| compound | space group | system | experiment | method | remark | result |
|---|---|---|---|---|---|---|
| AISe | No. 156 | - | - | r2SCAN+rVV10 | - | average QTAIM atomic volume of Ag 23.3 Å3; average QTAIM atomic volume of In 22.5 Å3; average QTAIM atomic volume of Se 32.8 Å3 |
| Na4H4TeS3 | No. 1 | - | - | PBEsol | - | m_h* (harmonic average over directions) 1.021 m₀; isotropic shear modulus μ (Hill approximation) 10.80 GPa; aggregate Young's modulus Y (VRH) 27.96 GPa; VRH Poisson's ratio 0.295; v_L (polycrystal) 3.847 km s⁻¹ |
| Ca7Sb3N2 | No. 139 | - | - | r2SCAN+rVV10 | - | free-carrier plasma frequency 2.05 eV; √⟨v_F²⟩ 3.79 ×10⁵ m/s; product of resistivity and mean free path 45.8 ×10⁻¹⁶ Ω m²; lowest free-carrier plasma energy 1.39 eV; maximum plasma frequency 2.31 eV; resistivity scaling figure of merit ρλ for the best axis 36.6 ×10⁻¹⁶ Ω m² |
| ordered BeTe0.75Se0.25 | No. 115 | p-type conduction | - | HSE06 + spin-orbit coupling | - | thermopower S with 1e+18 carriers/cm³ at 300 K 380 μV K⁻¹; thermopower S with 1e+19 carriers/cm³ at 300 K 204 μV K⁻¹; thermopower S with 1e+20 carriers/cm³ at 300 K 95 μV K⁻¹; thermopower S with 1e+21 carriers/cm³ at 300 K 21 μV K⁻¹ |
| α-strontium carbodiimide | - | substitutional Li impurity at the Sr site (Li_Sr) | - | r2SCAN with HSE06 band edges | further charges may be stable | number of unpaired electrons (q = 0) 1; number of unpaired electrons (q = -1) 0.00 |
| SnBa2 | No. 225 | interstitial Ba diffusion, ion charge: 2, path: the easiest | - | HSE06 on a learned potential's paths | - | activation energy for migration 0.43 eV |
| AgPdLaCa | No. 216 | - | - | r2SCAN | - | unscreened intraband plasma energy 4.57 eV; energy of the lowest-lying plasmon 9.79 eV; plasmonic figure of merit −ε′/ε″ at 633 nm 0.01; absorptance averaged over the solar spectrum in the opaque limit 44 %; VLT (10 nm film) 33 %; mean imaginary part of the interband dielectric function from 800 to 2500 nm 25 |
| ZrPd2In | Fm-3m | - | - | r2SCAN | without LO-TO splitting | highest phonon wavenumber at q = 0 (without LO–TO splitting) 167 cm⁻¹ |
| La4Sr2BaO9 | No. 146 | - | - | MACE-MPA-0 (machine-learned potential) | - | volume per atom 19.2 Å³ per atom |
| Ga5Ni6Mn | No. 65 | - | - | r2SCAN | - | elastic tensor component C11 285 GPa; elastic tensor component C12 71.2 GPa; elastic tensor component C13 160 GPa; elastic tensor component C22 276 GPa; elastic tensor component C23 159 GPa; elastic tensor component C33 196 GPa |
| In3Se | No. 44 | - | - | r2SCAN+rVV10 | - | V_zz at the Se nucleus 8.53 ×10²¹ V/m²; η_Q(Se) 0.76 |
| ThMnBa3S6 | No. 167 | - | - | r2SCAN+rVV10 | - | closest Mn–S contact distance 2.61 Å; closest Th–S contact distance 2.79 Å; closest Ba–S contact distance 3.16 Å |
| triclinic ruthenium tetraphosphide | - | - | volume 15.44 Å³/atom (diffraction) | r2SCAN | - | volume per atom 15.6 Å³ per atom |
| K2TlMoF6 | P21/c | - | - | r2SCAN+U | - | ⟨q_Bader⟩(K) 0.90 e; ⟨q_Bader⟩(Tl) 0.88 e; ⟨q_Bader⟩(Mo) 2.14 e; ⟨q_Bader⟩(F) -0.80 e |
| K3AsS3 | P213 | - | - | r2SCAN and r2SCAN+rVV10 | - | ion-clamped dielectric constant 3.48; ε_0 − ε_∞ 4.31; index of refraction 1.86; birefringence Δn 0.000; normal-incidence reflectance below the band gap 0.091; electronic polarizability 21.7 Å³ per formula unit |
| Ru6NbHf5 | No. 71 | - | - | r2SCAN | - | color coordinate L* 77; CIELAB a* 1; CIE b* 1; chroma (C*_ab) 2 |
| NaFe3S2O14H6 | No. 5 | - | NaFe3S2O14H6 (natrojarosite, R-3m): density 3.11 g/cm³ | r2SCAN+U | - | shear modulus 40.5 GPa; elastic modulus (E) 99.0 GPa; Poisson's ratio (μ) 0.22; ρ 3.14 g cm⁻³; bulk modulus −V(∂P/∂V) 55.6 GPa; universal elastic anisotropy index 0.52 |
| Ca4IrPd | C2/c | - | - | r2SCAN | - | N(E_F) with SOC 0.41 per eV per atom |
| A15 Mo3Ge | - | - | band gap 0 eV (a metal, no gap) | r2SCAN | - | calculated bandgap energy 0.00 eV |
| InCu2Zr2 | No. 136 | neutral Cu vacancy (V_Cu), Cu-rich regime | - | r2SCAN | - | formation energy without structural relaxation 1.46 eV; variation of the total magnetic moment 0.4 μB |
| TiGd2O5 | No. 62 | - | - | r2SCAN | the magnetic order is undecided | net magnetic moment μ 0.00 Bohr magnetons per atom |
| Pt3ScLa2Ge4 | No. 115 | - | - | r2SCAN | - | imaginary dielectric function ε_2 (interband only) at 0.5 eV 61; imaginary dielectric function ε_2 (interband only) at 0.75 eV 29; imaginary dielectric function ε_2 (interband only) at 1 eV 20; imaginary dielectric function ε_2 (interband only) at 1.25 eV 19; imaginary dielectric function ε_2 (interband only) at 1.5 eV 18; imaginary dielectric function ε_2 (interband only) at 2 eV 15 |
| Mg5CdO6 | C2/m | at 300 K | - | r2SCAN | - | lattice thermal conductivity along the a axis within a single 100 nm grain 5.9 W/m-K; κ_L along b in a single 100 nm grain 4.9 W/m-K; c-axis κ_ph within one 100 nm crystallite 6.3 W/m-K |
| fcc nickel | - | - | - | Meep, on r2SCAN | - | wire-grid polarizer extinction ratio at 365 nm 23.9 dB; wire-grid polarizer transmittance at 365 nm 70 % |
| Ba2SrWO6 | R-3 | N on O's site | - | DD-RSH-CAM | further charges may be stable | trap level E_t − E_v (+3/+2) 1.80 eV; trap depth E_c − E_t (+3/+2) 3.95 eV; trap level E_t − E_v (+2/+1) 2.93 eV; trap depth E_c − E_t (+2/+1) 2.82 eV; trap level E_t − E_v (+1/-1) 3.04 eV; trap depth E_c − E_t (+1/-1) 2.71 eV |
| ZnNiCa2 | No. 11 | - | - | r2SCAN | - | imaginary dielectric function ε_2 (interband only) at 3 eV 7.1; imaginary dielectric function ε_2 (interband only) at 5 eV 2.7 |
| iron tetraboride | No. 58 | - | - | MS2 | - | density of states within about 0.2 eV of the Fermi energy 0.325 states/eV per atom |
| Zn2C | Fm-3m | - | - | r2SCAN | - | v_L (polycrystal) 6.105 km s⁻¹; aggregate shear-wave velocity V_S 3.485 km s⁻¹; Debye temperature from elastic constants 512.8 K |
| Bi3YO6 | No. 148 | - | - | HSE06 | - | calculated direct band gap 3.62 eV |
| copper aluminium disulphide(001) slab | No. 115 | - | - | r2SCAN+rVV10 | - | H2O adsorption energy with the functional used in this calculation -0.56 eV |
| InHgPTe | No. 160 | (10-10)-plane biaxial strain: +3% | - | r2SCAN | - | lowest optical-branch frequency at the BZ center (negative for an imaginary mode) 31.87 cm⁻¹ |
| RbK3Tl4Br8 | R-3m | - | - | r2SCAN+rVV10 | - | hull distance 22 meV atom⁻¹; cohesive energy E_c 3.00 eV/atom; ρ 4.75 g cm⁻³; heat of formation with spin-orbit effects included -1.401 eV/atom |